DFT results

Ba2Cu3CoS4 [C222] | PBEsol | maximum magnetic moment on an individual atom 1.51 Bohr magnetons | net magnetization 0.13 T | magnitude of the spin polarization at the Fermi level 99 % | E(lowest non-FM order) − E(FM) 24 meV per magnetic atom
HfCo2Bi [Fm-3m] | r²SCAN+rVV10 | maximum magnetic moment on an individual atom 1.43 Bohr magnetons | net magnetization 0.47 T | magnitude of the spin polarization at the Fermi level 16 % | E(lowest non-FM order) − E(FM) 65 meV per magnetic atom
Na3GaVO4 [P3m1] | r2SCAN | maximum magnetic moment on an individual atom 1.53 Bohr magnetons | net magnetization 0.00 T | magnitude of the spin polarization at the Fermi level 0.00 % | E(lowest non-FM order) − E(FM) -46 meV per magnetic atom
NbFeGe [P-62m] | r2SCAN | maximum magnetic moment on an individual atom 2.47 Bohr magnetons | net magnetization 0.00 T | magnitude of the spin polarization at the Fermi level 0.00 % | E(lowest non-FM order) − E(FM) -141 meV per magnetic atom
FeB-type LaSi | r²SCAN+rVV10 | maximum magnetic moment on an individual atom 0.08 Bohr magnetons | net magnetization 0.00 T | magnitude of the spin polarization at the Fermi level 0.00 % | E(lowest non-FM order) − E(FM) -7 meV per magnetic atom
Co2IrO4 [C2221] | r²SCAN+U | maximum magnetic moment on an individual atom 2.60 Bohr magnetons | net magnetization 0.15 T | magnitude of the spin polarization at the Fermi level 100 % | E(lowest non-FM order) − E(FM) -17 meV per magnetic atom
D03 Fe3Ga | r2SCAN | maximum magnetic moment on an individual atom 2.71 Bohr magnetons | net magnetization 1.837 T | magnitude of the spin polarization at the Fermi level 72 % | E(lowest non-FM order) − E(FM) 113 meV per magnetic atom [expt.: ordered moment = 2.18 μB (for Fe, 298 K, site D)]
CaFeSi4O10 [P4/ncc] | r²SCAN+U (remark: the magnetic order is undecided) | maximum magnetic moment on an individual atom 3.45 Bohr magnetons | net magnetization 0.22 T | E(lowest non-FM order) − E(FM) 0.0 meV per magnetic atom
Ba8Zr7WO24 [Pm-3m] | r²SCAN0 | maximum magnetic moment on an individual atom 0.89 Bohr magnetons | net magnetization 0.00 T
CoFeVO5 [Cmc21] | r²SCAN+U | maximum magnetic moment on an individual atom 3.93 Bohr magnetons | net magnetization 0.00 T | E(lowest non-FM order) − E(FM) -65 meV per magnetic atom
Cr4Si3 [Pbcm] | r2SCAN | maximum magnetic moment on an individual atom 2.66 Bohr magnetons | net magnetization 0.01 T | magnitude of the spin polarization at the Fermi level 6 % | E(lowest non-FM order) − E(FM) -130 meV per magnetic atom
Y2ScFe6Os3B6 [R-3m] | r2SCAN | maximum magnetic moment on an individual atom 2.16 Bohr magnetons | net magnetization 0.00 T | magnitude of the spin polarization at the Fermi level 0.00 % | E(lowest non-FM order) − E(FM) -27 meV per magnetic atom
Cu3NiO5 [P-1] | r²SCAN+U | maximum magnetic moment on an individual atom 1.62 Bohr magnetons | net magnetization 0.12 T | E(lowest non-FM order) − E(FM) 16 meV per magnetic atom
Na2Li2NbO4 [I4/mmm] | r2SCAN (remark: the magnetic order is undecided) | maximum magnetic moment on an individual atom 0.35 Bohr magnetons | net magnetization 0.09 T | magnitude of the spin polarization at the Fermi level 73 % | E(lowest non-FM order) − E(FM) 0.2 meV per magnetic atom
MgTiIn2 [P4/mmm] | r²SCAN+rVV10 | maximum magnetic moment on an individual atom 0.97 Bohr magnetons | net magnetization 0.00 T | magnitude of the spin polarization at the Fermi level 0.00 % | E(lowest non-FM order) − E(FM) -20 meV per magnetic atom
CaMn3GaAl7Te16 [P1] | r2SCAN | maximum magnetic moment on an individual atom 4.41 Bohr magnetons | net magnetization 0.00 T | E(lowest non-FM order) − E(FM) -5 meV per magnetic atom
Ni9Pt [I4/mmm] | r2SCAN | maximum magnetic moment on an individual atom 0.88 Bohr magnetons | net magnetization 0.73 T | magnitude of the spin polarization at the Fermi level 78 %
Ni5In [P6/mmm] | r2SCAN | maximum magnetic moment on an individual atom 0.60 Bohr magnetons | net magnetization 0.35 T | magnitude of the spin polarization at the Fermi level 59 % | E(lowest non-FM order) − E(FM) 18 meV per magnetic atom
Tc2CuIn8 [P4/mmm] | r2SCAN | maximum magnetic moment on an individual atom 0.55 Bohr magnetons | net magnetization 0.04 T | magnitude of the spin polarization at the Fermi level 30 % | E(lowest non-FM order) − E(FM) 20 meV per magnetic atom
Zn15TcO16 [Cm] | r2SCAN (remark: the magnetic order is undecided) | maximum magnetic moment on an individual atom 2.85 Bohr magnetons | net magnetization 0.00 T | E(lowest non-FM order) − E(FM) -1 meV per magnetic atom
CdMnSnO4 [P4122] | r²SCAN+U | maximum magnetic moment on an individual atom 4.22 Bohr magnetons | net magnetization 0.00 T | E(lowest non-FM order) − E(FM) -10 meV per magnetic atom
SrTaSO7 [P1] | r2SCAN | maximum magnetic moment on an individual atom 0.56 Bohr magnetons | net magnetization 0.00 T | E(lowest non-FM order) − E(FM) -7 meV per magnetic atom
CrB2 [R-3m] | r2SCAN (remark: the magnetic order is undecided) | maximum magnetic moment on an individual atom 0.27 Bohr magnetons | net magnetization 0.00 T | magnitude of the spin polarization at the Fermi level 0.00 % | E(lowest non-FM order) − E(FM) -1 meV per magnetic atom [expt.: CrB2 (hexagonal C32 (AlB2-type), P6/mmm): ordered moment = 0.5 μB (single crystal, for Cr, neutron scattering)]
Mn3Zn2Ge5 [P3] | r2SCAN | maximum magnetic moment on an individual atom 3.82 Bohr magnetons | net magnetization 0.59 T | magnitude of the spin polarization at the Fermi level 8 % | E(lowest non-FM order) − E(FM) -12 meV per magnetic atom
cubic perovskite SrFeO3 [Pm-3m] | r2SCAN | maximum magnetic moment on an individual atom 3.21 Bohr magnetons | net magnetization 0.82 T | magnitude of the spin polarization at the Fermi level 13 % | E(lowest non-FM order) − E(FM) 7 meV per magnetic atom [expt.: ordered moment = 2.7 μB (cubic perovskite, for Fe, spiral order, near-stoichiometric oxygen), saturation moment per atom = 0.7 μB (in a saturating field, 4 K, pulsed-field magnetization along [111])]
CePdHg [P-62m] | r2SCAN (remark: the magnetic order is undecided) | maximum magnetic moment on an individual atom 1.03 Bohr magnetons | net magnetization 0.19 T | magnitude of the spin polarization at the Fermi level 19 % | E(lowest non-FM order) − E(FM) 2 meV per magnetic atom
Sr2MnO3 [Pnma] | r²SCAN+U | maximum magnetic moment on an individual atom 3.81 Bohr magnetons | net magnetization 0.00 T | E(lowest non-FM order) − E(FM) -51 meV per magnetic atom
MnGe2Te4 [R-3m] | r²SCAN+U+rVV10 | maximum magnetic moment on an individual atom 4.28 Bohr magnetons | net magnetization 0.00 T | magnitude of the spin polarization at the Fermi level 0.00 % | E(lowest non-FM order) − E(FM) -30 meV per magnetic atom
RuRe2O6 [P321] | r2SCAN | maximum magnetic moment on an individual atom 0.15 Bohr magnetons | net magnetization 0.03 T | magnitude of the spin polarization at the Fermi level 65 % | E(lowest non-FM order) − E(FM) 5 meV per magnetic atom
Ba3BiO6 [P21/c] | r2SCAN (remark: the magnetic order is undecided) | maximum magnetic moment on an individual atom 0.22 Bohr magnetons | net magnetization 0.06 T | magnitude of the spin polarization at the Fermi level 100 % | E(lowest non-FM order) − E(FM) 3 meV per magnetic atom
CaCrTi(PO4)3 [R3c] | r²SCAN+U | maximum magnetic moment on an individual atom 2.39 Bohr magnetons | net magnetization 0.00 T | E(lowest non-FM order) − E(FM) -2 meV per magnetic atom
Ni2In-type MnPtGa | r2SCAN | maximum magnetic moment on an individual atom 4.03 Bohr magnetons | net magnetization 1.05 T | magnitude of the spin polarization at the Fermi level 2 % [expt.: saturation moment per atom = 1.05 μB (Ni2In type, powder, magnetometry)]